compound & space group & case & experiment & functional & remark & result \\
\hline
orthorhombic copper gallium chloride (CuGaCl₄) & Pna2₁ & - & - & r2SCAN meta-GGA & - & ∂Eg/∂p 37.9 meV/GPa; calculated band gap volume deformation potential -0.33 eV; calculated change in the smallest direct energy gap per unit volumetric strain -0.33 eV; bulk modulus under hydrostatic loading 8.8 GPa \\
triclinic (NH₄)₂Ni(H₂P₂O₇)₂·2H₂O & P1̄ & - & - & HSE06 hybrid DFT & - & maximum magnitude of the atomic-sphere moment μ(Ni) 1.75 Bohr magnetons \\
B₁₃C₂(011̄5) [R3̄m]/AlP(110) [F4̄3m] interface & - & - & - & r2SCAN+rVV10 with HSE06 band edges & this method failed a lab check: a barrier's change between two metals on one substrate & Ec − EF at the interface 0.806 eV; EF − Ev at the interface 1.46 eV \\
Mn2IBr2F & P3m1 & - & - & r2SCAN+U+rVV10 & - & Curie–Weiss temperature -29 K \\
tetragonal copper scandium gallium selenide (Cu₂ScGaSe₄) & I4̄2m & - & - & r2SCAN meta-GGA & - & average volume per atom 23.0 Å3/atom \\
tetragonal LaLuO₂Te & I4mm & - & - & r2SCAN meta-GGA & - & C44 4.63 GPa; polycrystalline Poisson's ratio ν (Hill average) 0.367 \\
rhombohedral Sr₂SbCl & R3̄m & - & - & BEEF-vdW & - & calculated band gap 1.07 eV \\
tetragonal intermetallic Ir₂TaGa & I4/mmm & - & - & GGA-PBEsol & - & calculated band gap 0.00 eV \\
trigonal titanium tantalum aluminum carbide (Ti₅TaAl₂C₄) & P3̄m1 & - & - & AM05 & - & N(E) within ~0.4 eV of EF 0.343 states/eV per atom \\
Pt5Al & P4/mmm & - & - & DFT-LDA & - & N(E) within ~0.2 eV of EF 1.113 states/eV per atom \\
rhombohedral scandium gallium nitride (ScGaN₂) & R3̄m & +1% axial strain in the [0001] direction & - & GGA-PBEsol & without LO-TO splitting & maximum zone-center phonon frequency (no LO-TO splitting) 632 cm^-1 \\
tetragonal barium bismuth fluoride (Ba₅Bi₃F) & I4/mcm & - & - & r2SCAN+rVV10 & - & 2p orbital population per F atom (occupied states) 5.7; fluorine 2p band centre (filled states only, valence band top at zero) -6.83 eV \\
tetragonal copper magnesium tin telluride (Cu₂MgSnTe₄) & I4̄ & vacancy on the magnesium sublattice & - & r2SCAN+rVV10 with HSE06 band edges & further charges may be stable & E(2-/1-) - E_VBM 0.21 eV; E_CBM - E(2-/1-) 0.50 eV \\
CaSc₂O₄(100) [Pnma] grown on Ga₂O₃(100) [C2/m] & - & - & - & r2SCAN+rVV10 with HSE06 band edges & - & valence band step from Ga₂O₃ to CaSc₂O₄ 0.91 eV; conduction band step from Ga₂O₃ to CaSc₂O₄ 1.93 eV \\
PtNi7Ge8 & Cm & Co substituting for Ni (site 4 of 5), 1 in 14 & - & r2SCAN meta-GGA & - & N(E) within ~0.4 eV of EF 0.306 states/eV per atom \\
YSe(100) [Fm3̄m]/Li₃NbO₄(100) [I4̄3m] junction & - & - & - & r2SCAN+rVV10 & - & shortest nearest-neighbour distance across the interface 2.36 Å; interfacial dipole energy 0.41 eV \\
Tl3Sc2USe6 & C2/m & - & - & r2SCAN+rVV10 & - & energy above the convex hull 15 meV atom⁻¹; E_coh 4.50 eV per atom; D_calc 7.22 g/cm³; formation energy E_f calculated with spin–orbit coupling (SOC) -1.316 eV per atom \\
orthorhombic intermetallic CrNi₅ & Cmmm & - & - & r2SCAN meta-GGA & - & spontaneous magnetization 0.91 T; spin polarization at the Fermi level 11 % \\
GaAl2B2As5 & R3m & - & - & mTASK & - & direction-averaged hole mass mh (harmonic mean) 0.239 m_0 \\
Cu2B2Se3S & C2 & holes & - & HSE06 + spin-orbit coupling & - & Seebeck coefficient α for a doping density of 1e+18/cm³ at 600 K 532 μV/K; Seebeck coefficient α for a doping density of 1e+19/cm³ at 600 K 338 μV/K; Seebeck coefficient α for a doping density of 1e+20/cm³ at 600 K 169 μV/K; Seebeck coefficient α for a doping density of 1e+21/cm³ at 600 K 94 μV/K \\
orthorhombic BiCuSCl₂ & Cmcm & - & volume = 21.81 Å³/atom (diffraction) & r2SCAN meta-GGA & - & average volume per atom 21.9 Å3/atom \\
melt-quenched amorphous In₂O₃-Ga₂O₃ (29 mol% Ga₂O₃, balance In₂O₃) & - & - & - & r2SCAN+rVV10 & a learned potential made the glass & mean Born effective charge of gallium 2.97 e; mean Born effective charge of indium 3.23 e; mean Born effective charge of oxygen -2.10 e \\
monoclinic Sc₈C₂N₃ & C2/m & - & - & r2SCAN meta-GGA & - & 3d orbital population per Sc atom (occupied states) 1.6; occupied Sc 3d band centre relative to EF -2.34 eV; 2p orbital population per C atom (occupied states) 3.5; occupied C 2p band centre relative to EF -2.28 eV; 2p orbital population per N atom (occupied states) 4.3; occupied N 2p band centre relative to EF -3.96 eV \\
tetragonal yttrium nickel gallium carbide (YNi₂Ga₂C) & P4/mmm & - & - & GGA-PBEsol & - & K0 154 GPa \\